Simulation summary

tetragonal AuTiZr2 (P4/mmm, No. 123) by r2SCAN meta-GGA -> volume 20 Å³/atom
Ga3P2Sb (Cm) by r2SCAN meta-GGA -> volume 23 Å³/atom
tetragonal La2Sb (I4/mmm, No. 139) by r2SCAN+rVV10 -> volume 32 Å³/atom [experiment: volume = 32.32 Å³/atom (diffraction)]
orthorhombic Al2Ca3Ge2 (Immm, No. 71) by r2SCAN meta-GGA -> volume 25 Å³/atom
tetragonal CsNaPo (P4/nmm, No. 129) by HSE06 hybrid DFT -> volume 43 Å³/atom
tetragonal AgNiSc2 (P4/mmm, No. 123) by SevenNet-0 (machine-learned potential) -> volume 18 Å³/atom
Rh2O3 (R-3c) by r2SCAN+U+rVV10 -> volume 10 Å³/atom
tetragonal AsCu2S4 (I-42m, No. 121) by r2SCAN+rVV10 -> volume 19 Å³/atom
orthorhombic Au3Ba2Zn (Fmmm, No. 69) by r2SCAN meta-GGA -> volume 28 Å³/atom
Y3RuGa (Fmmm) by r2SCAN meta-GGA -> volume 24 Å³/atom
KSnH (Ama2) by PET-OMAD-S (machine-learned potential) -> volume 27 Å³/atom
tetragonal Mo8W (I4/mmm, No. 139), +3.6% biaxial strain in the (100) plane by GGA-PBEsol -> volume 16 Å³/atom
Hf2Ga (I4/mcm) by GGA-PBEsol -> volume 19 Å³/atom [experiment: volume = 19.74 Å³/atom (diffraction)]
K3CdH5 (I4/mcm) by GGA-PBEsol -> volume 18 Å³/atom
monoclinic Ga2HfO3 (P21/c, No. 14) by r2SCAN meta-GGA -> volume 15 Å³/atom
orthorhombic Li2NaS6Se3 (Imm2, No. 44) by MACE-MPA-0 (machine-learned potential) (remark: doubtful: it relaxed to a cell whose proportions differ from the given one's by over 8%) -> volume 25 Å³/atom
tetragonal SbZn2Zr (I-4m2, No. 119) by HSE06 hybrid DFT -> volume 19 Å³/atom
cubic AlCl6Cs2Li (Fm-3m, No. 225), +2.25% biaxial strain in the (111) plane by r2SCAN meta-GGA -> volume 27 Å³/atom
C24H32N4O6 (P-1) by r2SCAN+rVV10 -> volume 8 Å³/atom
monoclinic BiLaO4Zn (P21/m, No. 11) by r2SCAN+rVV10 -> volume 16 Å³/atom
KPmIn2I6 (R3) by r2SCAN+rVV10 -> volume 45 Å³/atom
trigonal Ge2Pb3Si (P3m1, No. 156) by DFT-LDA -> volume 29 Å³/atom
orthorhombic As4GeK4Si (I222, No. 23) by r2SCAN meta-GGA -> volume 30 Å³/atom
GdFePoO6 (P-31c) by r2SCAN+U -> volume 13 Å³/atom
MgRhAu2 (I4/mmm) by r2SCAN meta-GGA -> volume 16 Å³/atom
rhombohedral Co2GeO4 (R-3m, No. 166) by r2SCAN+U -> volume 10 Å³/atom
tetragonal AuIn2PdSr (P4/nmm, No. 129) by r2SCAN meta-GGA -> volume 24 Å³/atom
rhombohedral MgS2Sn (R-3m, No. 166), at 1.5 GPa by PET-MAD-S 1.6 (machine-learned potential) -> volume 21 Å³/atom
KAu2PuBr8 (P-1) by r2SCAN+rVV10 -> volume 32 Å³/atom
hexagonal DyInPt (P-62m, No. 189) by r2SCAN meta-GGA -> volume 21 Å³/atom [experiment: volume = 21.29 Å³/atom (diffraction)]
AgTeF6 (P-31c) by r2SCAN meta-GGA -> volume 18 Å³/atom
orthorhombic Ag3AlCuTi (Amm2, No. 38) by r2SCAN meta-GGA -> volume 16 Å³/atom